## InSbS3 (space group Pnma), start: r²SCAN, carriers: electrons
G0W0@r²SCAN, with spin-orbit coupling where it matters, at 300 K results
electron DOS effective mass (G0W0): 0.91 m_0

## Sc4C2SbAs (space group P-6m2), +1% biaxial strain in the (11-20) plane
PET-MAD-S 1.6 (machine-learned potential) results
energy relative to the unstrained structure: 1.899 meV/atom
average of the two in-plane principal stresses (tension taken as positive): 1.730 GPa

## TlCaTiCl6 (space group C2/c, no. 15)
r²SCAN+U+rVV10 results
electron density-of-states effective mass: 2.8 m_0
NC (300 K): 1.2e+20 per cm³
energy offset of the next same-spin conduction band: 0.00 eV
energy offset to the CBM of the other spin channel: 0.62 eV
hole mass: 6.7 m_0
density of states effective mass of holes: 5.8 m_0

## TiMo2Se4S2 (space group P3m1, no. 156)
r²SCAN+rVV10 results
heat of formation: -0.9 eV per atom

## CBTS (space group P3121, no. 152), T/K = 300
r2SCAN meta-GGA results
lattice thermal conductivity κL: 1.9 W/m·K
kL (no isotope scattering): 1.9 W/m·K
lattice thermal conductivity at a crystallite size of 100 nm: 1.2 W/m·K
thermal diffusivity α (lattice only): 1.1 mm²/s
constant-volume volumetric heat capacity ρc_v: 1.66 MJ/(m³ K)
heat-capacity-weighted mean anharmonic linewidth relative to frequency (%): 4.3

## Mg2CuAl (space group P63/mmc)
r2SCAN meta-GGA results
average volume per atom: 17 Å^3/atom

## B2Cl3I3 (space group Pm, no. 6), at p = 3 GPa
HSE06+D3 results
lattice parameter a: 6.189 Å
length of lattice vector b: 6.442 Å
c: 6.297 Å
crystal density: 3.822 g/cm³
average nearest-neighbor distance: 1.864 Å
d_min(Cl–first shell): 1.718 Å

## Ba2Ni2Al (space group Immm, no. 71)
r2SCAN meta-GGA results
remark: doubtful
c: 9.894 Å

## YAu4Ge2 (space group Cmmm, no. 65)
r2SCAN meta-GGA results
Ge 4p orbital occupancy per atom: 3.1
EF-referenced center of mass of the occupied Ge 4p partial DOS: -4.39 eV

## Na5Gd4Si4O16F (space group I-4, no. 82)
r2SCAN meta-GGA results
mean Gd spin magnetic moment including the spin polarization it induces: 7 μ_B

## Sr4SeS3 (space group C2/m, no. 12), substitutional chlorine impurity at the sulfur site, Wyck. 2d, x/a = 0, y/b = 0.5, z/c = 0.5
HSE06 hybrid DFT results
ε(+1/0) − Ev: 3.22 eV
Ec − ε(+1/0): 0.05 eV

## Rb2SnSb2Se6 (space group P-3, no. 147), Mössbauer signal from 119Sn nuclei
r²SCAN+rVV10 results
Sn Mössbauer isomer shift with respect to CaSnO3 or SnO2: 1.42 mm/s
quadrupolar splitting for Sn: 0.10 mm/s
EFG Vzz (Sn): -1.24 ×10²¹ V/m²
electric field gradient asymmetry η at the tin nucleus: 0.00

## zinc metavanadate (space group Ccce, no. 68)
HSE06 hybrid DFT results
calculated energy band gap: 2.8 eV
measured: ZnV2O6 (C2/m): band gap = 2.09 eV (powder, diffuse reflectance)

## MgAs2O6 (space group P-31m, no. 162)
r2SCAN meta-GGA results
elastic constant C33: 201.1 GPa
elastic constant C44: 65.09 GPa
Hill-averaged Poisson ratio: 0.251
isotropic aggregate VP: 7.466 km s⁻¹
polycrystalline transverse sound velocity: 4.305 km s⁻¹
Debye temperature (elastic): 661.8 K

## In2Cu3SnSb3 (space group Cm, no. 8), [010] axis strained uniaxially by +1.5%
GGA-PBEsol results
average volume per atom: 22 Å^3/atom

## kyawthuite (bismuth antimonate), antimony on the bismuth site
r²SCAN with HSE06 band edges results
no. of unpaired electrons for defect charge +1: 1
no. of unpaired electrons for defect charge 0: 0.00

## HgZnTe2 (space group Pmn21, no. 31)
r²SCAN+rVV10 results
rate of change of the band gap with pressure: 71.9 meV/GPa
calculated hydrostatic deformation potential of the gap (dE_g/dlnV): -3.38 eV
calculated V(∂Eg^dir/∂V): -3.38 eV
B: 47.1 GPa

## KCa2InCl6 (space group R3), on the lattice of KCa2InBr6
GGA-PBEsol results
remark: without LO-TO splitting
top zone-centre optical mode: 220 cm-1

## lanthanum iodide (space group Cmcm, no. 63), electron transport
HSE06 + SOC results
Seebeck coefficient α for a doping density of 1e+18/cm³ at 900 K: -642 μV/K
Seebeck coefficient α for a doping density of 1e+19/cm³ at 900 K: -444 μV/K
Seebeck coefficient α for a doping density of 1e+20/cm³ at 900 K: -250 μV/K
Seebeck coefficient α for a doping density of 1e+21/cm³ at 900 K: -95 μV/K

## Mg2Sn3O8 (space group C2/m)
PBEsol+D3(BJ) results
remark: doubtful: it includes the strain energy of another functional's geometry
heat of formation: -2.1 eV per atom

## C24H20N2O6 (space group P-1, no. 2)
r²SCAN+rVV10 results
B/G: 2.33
P-wave velocity VP: 3.72 km s⁻¹
S-wave velocity VS: 1.94 km s⁻¹
average elastic wave velocity vm: 2.18 km s⁻¹
θD: 310 K
minimal lattice thermal conductivity (k_min): 0.97 W/m·K

## trigonal yttrium oxyfluoride, substitutional manganese impurity at the yttrium site
DD-RSH-CAM results
ε(+2/+1) − Ev: 1.46 eV
Ec − ε(+2/+1): 7.08 eV
ε(+1/0) − Ev: 1.96 eV
Ec − ε(+1/0): 6.58 eV
ε(0/-1) − Ev: 2.98 eV
Ec − ε(0/-1): 5.56 eV

## TaNbRhPt (space group Pmmm)
r2SCAN meta-GGA results
Pt 5d orbital occupancy per atom: 8.8
EF-referenced center of mass of the occupied Pt 5d partial DOS: -4.25 eV

## Bi2GeO5 (space group C2/c, no. 15), electron transport
HSE06 + SOC results
Seebeck coefficient α for a doping density of 1e+18/cm³ at room temperature: -556 μV/K
Seebeck coefficient α for a doping density of 1e+19/cm³ at room temperature: -360 μV/K
Seebeck coefficient α for a doping density of 1e+20/cm³ at room temperature: -175 μV/K
Seebeck coefficient α for a doping density of 1e+21/cm³ at room temperature: -30 μV/K

## Na3CuFe2O6 (space group C2/m, no. 12)
r²SCAN+U results
magnetization M: 0.0 Bohr magnetons per atom

## MnCu2Ga (space group Fm-3m, no. 225), relaxed from Fm-3m
rSCAN results
DOS near EF (about ±0.2 eV): 0.301 states/eV per atom
average Fermi velocity: 8.413 10⁵ m/s
spin polarization around the Fermi energy: -9.94 %
maximum site-projected spin moment: 3.843 μ_B

## DyHfF7 (space group P21)
r2SCAN meta-GGA results
electron density-of-states effective mass: 3.2 m_0
NC (300 K): 1.5e+20 per cm³
E_CB2 − E_CB1: 0.03 eV

## KHgUBr6 (space group P-31c, no. 163)
r²SCAN+U results
magnetization M: 0.0 Bohr magnetons per atom

## Mg6Ni16As7 (space group Fm-3m, no. 225)
r2SCAN meta-GGA results
shear modulus: 61 GPa
tensile modulus: 162 GPa

## Tm(OH)2Br (space group P21/m, no. 11)
r²SCAN+rVV10 results
in-plane electron effective mass: 1.2 m_0
electron density-of-states effective mass: 1.2 m_0
NC (300 K): 3.1e+19 per cm³
E_CB2 − E_CB1: 0.54 eV
hole mass: 1.8 m_0
in-plane hole effective mass: 1.4 m_0

## Y3Ga (space group Cmmm)
r2SCAN meta-GGA results
lattice parameter a: 4.997 Å
length of lattice vector b: 4.986 Å
c: 9.111 Å
crystal density: 4.923 g/cm³
average nearest-neighbor distance: 3.200 Å
average distance between Ga and its 8 nearest neighbours: 3.093 Å

## Cs3Al2F9 (space group P63/mmc), at 300 K
r2SCAN meta-GGA results
phonon frequency below which 50% of the heat is carried for a grain size of 100 nm: 41 cm-1
phonon frequency below which 90% of the heat is carried for a grain size of 100 nm: 335 cm-1